Simulation summary

r²SCAN gives NbV2Ru in P4/mmm, #123 an energy of formation of -0.25 eV/atom.
r²SCAN+rVV10 predicts that C17H15NNiO5S in P-1, #2 has an energy of formation of -0.28 eV/atom.
PET-MAD-S 1.6 (machine-learned potential) predicts that Ga5N3As2 in C2, #5 has an energy of formation of -0.33 eV/atom.
r²SCAN0 predicts that Rb3YF6 in I4/mmm, #139 has an energy of formation of -3.53 eV/atom.
WC predicts that AlWN3 in Pmc21, #26 (remark: doubtful: it includes the strain energy of another functional's geometry) has an energy of formation of -0.69 eV/atom.
vdW-DF2 gives Ta3Ti2CN4 in P-6m2 (remark: doubtful: it includes the strain energy of another functional's geometry) an energy of formation of -1.13 eV/atom.
r²SCAN+rVV10 predicts that Cs2CuICl6 in I4/mmm, #139 has an energy of formation of -1.31 eV/atom.
PBEsol gives ZrTi4N6 in Cmcm, #63 an energy of formation of -1.76 eV/atom.
r²SCAN+rVV10 predicts that BaSc6In7Te14 in R-3, #148 has an energy of formation of -1.00 eV/atom.
r²SCAN predicts that Hf4Zr2TiCrN4 in Imm2, #44 has an energy of formation of -1.20 eV/atom.
PBE0 gives AlB2-type scandium diboride an energy of formation of -0.89 eV/atom. Measurements on it find a formation enthalpy of -307 kJ/mol (298 K, solute-solvent drop calorimetry).
r²SCAN+rVV10 predicts that Ge3S5Te in P3m1, #156 has an energy of formation of -0.25 eV/atom.
r²SCAN+rVV10 predicts that Pt3GeSi2 in Cm, #8 has an energy of formation of -0.37 eV/atom.
r²SCAN+rVV10 gives Sr2CeThP4 in P2/m, #10 an energy of formation of -1.56 eV/atom.
PBEsol gives Au4InSn2Sb in Pmm2 an energy of formation of -0.15 eV/atom.
HSE06 predicts that copper aluminum sulfide in C2, #5 (remark: doubtful: it includes the strain energy of another functional's geometry) has an energy of formation of -0.83 eV/atom.
r²SCAN+rVV10 predicts that K4FeP2S8 in P-1, #2 has an energy of formation of -0.97 eV/atom.
r²SCAN+U gives Ni3Mn2NbO8 in C2/m, #12 an energy of formation of -1.87 eV/atom.
r²SCAN predicts that Ni6RuZn in Fm-3m, #225 has an energy of formation of -0.02 eV/atom.
PBEsol gives BaRuPtO6 in P-31m an energy of formation of -1.35 eV/atom.
rSCAN gives Y4IrS3 in Cmmm, #65 (remark: doubtful: it includes the strain energy of another functional's geometry) an energy of formation of -1.92 eV/atom.
r²SCAN gives Mg3Ag12Ga in P4/mmm, #123 an energy of formation of -0.09 eV/atom.
r²SCAN gives ordered Sn0.5Ge0.25Si0.25 in I-42d, #122 an energy of formation of 0.09 eV/atom.
BLYP predicts that double perovskite strontium yttrium niobate has an energy of formation of -3.26 eV/atom.